{"formula": "Ti₆In₂N", "sg": "P3̄m1", "case": "neutral In-site vacancy (VIn), 27-atom cell, μi = μi(pure element)", "xc": "AM05", "remark": "doubtful: it includes the strain energy of another functional's geometry", "formation energy [eV]": 4.21}
{"formula": "Sr₂Pd₄GaSn₃", "sg": "P4̄m2", "xc": "DFT (r2SCAN)", "resistivity times mean free path along worst axis [×10⁻¹⁶ Ω m²]": 27.0}
{"formula": "RbTl(H₂PO₄)₂", "sg": "P2₁", "xc": "DFT (r2SCAN)", "electrons per atom (filled shells, H 1s)": 0.4, "band centre from the valence band top (filled shells, H 1s) [eV]": -7.63, "electrons per atom (filled shells, P 3p)": 1.1, "band centre from the valence band top (filled shells, P 3p) [eV]": -5.17, "electrons per atom (filled shells, O 2p)": 5.0, "band centre from the valence band top (filled shells, O 2p) [eV]": -2.87}
{"formula": "TlNaAg2Se2", "sg": "P-3m1", "xc": "DFT-PBEsol", "lowest optical phonon at the zone centre (negative if imaginary) [cm⁻¹]": 39.49}
{"formula": "Co2Pd2AsP", "sg": "P4mm", "xc": "DFT (r2SCAN)", "bulk modulus [GPa]": 181}
{"formula": "C₁₂H₈Cl₂FeO₄S₈", "sg": "P1̄", "xc": "r2SCAN+rVV10", "volume [Å³/atom]": 13.9, "experiment": "volume 14.22 Å³/atom (170 K, diffraction)"}
{"formula": "In₂PAs", "sg": "P3m1", "case": "+2.4% biaxial strain parallel to (0001), zero out-of-plane strain", "xc": "GFN1-xTB (tight binding)", "energy relative to the unstrained cell [meV/atom]": 12.28, "mean in-plane stress, positive in tension [GPa]": 2.873}
{"formula": "Co₂SbAs", "sg": "Pmma", "xc": "DFT (r2SCAN)", "electrons per atom (filled shells, Co 3d)": 8.0, "band centre from the Fermi level (filled shells, Co 3d) [eV]": -1.82, "electrons per atom (filled shells, Sb 5s)": 1.6, "band centre from the Fermi level (filled shells, Sb 5s) [eV]": -10.12, "electrons per atom (filled shells, Sb 5p)": 3.3, "band centre from the Fermi level (filled shells, Sb 5p) [eV]": -4.15}
{"formula": "TiOF₂", "sg": "C222₁", "xc": "r2SCAN+rVV10", "vibrational free energy (50 K) [meV/atom]": 65, "vibrational free energy (100 K) [meV/atom]": 64, "vibrational free energy (200 K) [meV/atom]": 55, "vibrational free energy (298 K) [meV/atom]": 39, "vibrational free energy (600 K) [meV/atom]": -48, "vibrational free energy (1000 K) [meV/atom]": -218}
{"formula": "Hf5TiC6", "sg": "P-3m1", "case": "Sc substituting for Hf (site 3 of 3), 1 in 20", "xc": "DFT (r2SCAN)", "density of states within about 0.4 eV of the Fermi level [states/eV per atom]": 0.141}
{"formula": "CoRuAl", "sg": "I4mm", "xc": "BEEF-vdW", "density of states within about 0.2 eV of the Fermi level [states/eV per atom]": 0.672, "mean Fermi velocity [10⁵ m/s]": 3.273, "spin polarisation near the Fermi level [%]": 9.02, "largest spin moment on one atom [μB]": 1.448, "magnetocrystalline anisotropy (positive for an easy axis) [meV/atom]": 0.235, "magnetocrystalline anisotropy per volume (positive for an easy axis) [MJ/m³]": 2.923}
{"formula": "Rb₂Pu₂ZrSe₆", "sg": "C2/m", "xc": "r2SCAN+rVV10", "sizes of spin moments (with spin-orbit coupling, Pu) [μB]": 4.63, "net spin moment (with spin-orbit coupling) [μB per formula unit]": 9.72}
{"formula": "8H-ZnS", "sg": "P63mc", "xc": "DFT (LDA)", "hole mass (harmonic mean over directions) [m_e]": 0.380, "experiment": "ZnS (phase not stated): hole mass 0.57 m_e (weighted average)"}
{"formula": "PtSe₂/ZrS₂ bilayer", "xc": "r2SCAN+rVV10", "binding energy [meV/Å²]": 14.4, "spacing [Å]": 3.36, "interface dipole [eV]": -0.100}
{"formula": "La₃ScMg₄", "sg": "P4/mmm", "xc": "DFT (r2SCAN)", "permittivity at 633 nm (ε1)": -9.4, "permittivity at 633 nm (ε2)": 17}
{"formula": "Cr₂GaC MAX phase", "xc": "DFT (LDA)", "density of states within about 0.4 eV of the Fermi level [states/eV per atom]": 0.877}
{"formula": "Nb₃SeS", "sg": "Cmcm", "xc": "WC", "theoretical band gap [eV]": 0.00}
{"formula": "B2 NiSi", "xc": "DFT (r2SCAN)", "adsorption energy of H2O by r2SCAN [eV]": -0.19}
{"formula": "KNaTeS₂", "sg": "Cmc2₁", "xc": "DD-r2SCANH with spin-orbit coupling", "theoretical band gap [eV]": 1.71}
{"formula": "CrGa₂Sb₂", "sg": "Ibam", "xc": "DFT (r2SCAN)", "mean Bader charge (Cr) [e]": 0.56, "mean Bader charge (Ga) [e]": 0.14, "mean Bader charge (Sb) [e]": -0.42}
{"formula": "LaYSb", "sg": "I4/mmm", "xc": "r2SCAN+rVV10", "mean interband ε2 from 800 to 2500 nm": 19}
{"formula": "Mn₉SiGe₂", "sg": "P3̄m1", "xc": "DFT-PBEsol", "density of states within about 0.4 eV of the Fermi level [states/eV per atom]": 1.156, "spin polarisation near the Fermi level [%]": 50.89, "shear modulus (Hill average) [GPa]": 73.84, "Young's modulus (Hill average) [GPa]": 199.7, "largest spin moment on one atom [μB]": 1.655, "energy of mixing from Mn3Ge and Mn3Si in the Pm-3m structure [meV/atom]": 1.948}
{"formula": "Ca3Ni2Sn3", "sg": "C2/m", "xc": "DFT (r2SCAN)", "theoretical band gap with spin-orbit coupling [eV]": 0.00}
{"formula": "Na₃CeU₂N₆", "sg": "C2/m", "xc": "DFT (r2SCAN)", "theoretical band gap [eV]": 0.42}